Calculations on Li4IrO4 [Pmmm] (transition: Néel) with r2SCAN linear response yield a Curie-Weiss temperature by linear response of -467 K, a magnon bandwidth by linear response of 201 meV and a magnon speed by linear response of 112.4 km/s.
Calculations on FeV2Se4 [I41md] (transition: Curie) with PBE linear response yield a Curie-Weiss temperature by linear response of -379 K and a magnon bandwidth by linear response of 147 meV.
Calculations on β-Cl$_{3}$Ti (transition: Néel) with r2SCAN linear response yield a Curie-Weiss temperature by linear response of -538 K, a magnon bandwidth by linear response of 818 meV and a magnon speed by linear response of 371.0 km/s.
With PBE+U linear response, we obtain for Cl$_{2}$Fe$_{3}$O$_{4}$Sr$_{2}$ [No. 139] (transition: Curie) a Curie-Weiss temperature by linear response of -296 K.
Calculations on BaCuHgO$_{4}$Sr [No. 99] (transition: Néel) with PBE+U linear response yield a Curie-Weiss temperature by linear response of -344 K, a magnon bandwidth by linear response of 564 meV and a magnon speed by linear response of 158.8 km/s.
With r2SCAN linear response, we obtain for Li2MoNF5 [P-1] (transition: Néel) a Curie-Weiss temperature by linear response of -467 K.
Calculations on K$_{2}$Mn$_{3}$S$_{4}$ [No. 72] (transition: Néel) with r2SCAN linear response yield a Curie-Weiss temperature by linear response of -1777 K.
Calculations on CrO$_{6}$RuSr$_{2}$ [No. 36] (transition: Curie) with r2SCAN linear response yield a Curie-Weiss temperature by linear response of -1066 K and a magnon bandwidth by linear response of 233 meV.
Calculations on FeO$_{4}$Sb [No. 113] (transition: Néel) with r2SCAN linear response yield a Curie-Weiss temperature by linear response of -577 K.
With r2SCAN linear response, we obtain for TiVSb [P4/nmm] (transition: Néel) a Curie-Weiss temperature by linear response of -1521 K.
Measurements on F4MnRb (P21/c) find a Curie-Weiss temperature of -7 K (powder, magnetic susceptibility). Calculations on F$_{4}$MnRb [No. 15] (transition: Curie) with PBE+U linear response yield a Curie-Weiss temperature by linear response of 99 K and a magnon bandwidth by linear response of 26 meV.
With r2SCAN linear response, we obtain for CoNNa$_{2}$ [No. 123] a Curie-Weiss temperature by linear response of -1261 K, a magnon speed by linear response of 327.4 km/s and a mean-field Néel temperature by linear response of 1501 K.
Calculations on CrKMnTe$_{2}$ [No. 131] (transition: Néel) with PBE+U linear response yield a Curie-Weiss temperature by linear response of -1258 K, a magnon bandwidth by linear response of 96 meV and a magnon speed by linear response of 30.7 km/s.
Calculations on CrRb$_{2}$Se$_{2}$ [No. 72] (transition: Néel) with r2SCAN linear response yield a Curie-Weiss temperature by linear response of -644 K, a magnon bandwidth by linear response of 79 meV and a magnon speed by linear response of 38.7 km/s.
Experimentally, NiO (Fm-3m) has a Curie-Weiss temperature of -1310 K and a highest magnon energy of 117 meV (roughly, at 78 K, by inelastic neutron scattering, on a crystal with four domains). Calculations on cubic NiO (transition: Néel) with r2SCAN linear response yield a Curie-Weiss temperature by linear response of -489 K, a magnon bandwidth by linear response of 179 meV and a magnon speed by linear response of 60.5 km/s.
Calculations on BCoMn$_{3}$Y [No. 191] (transition: Curie) with r2SCAN linear response yield a Curie-Weiss temperature by linear response of 861 K, a magnon bandwidth by linear response of 661 meV and a spin-wave stiffness by linear response of 342 meV Å².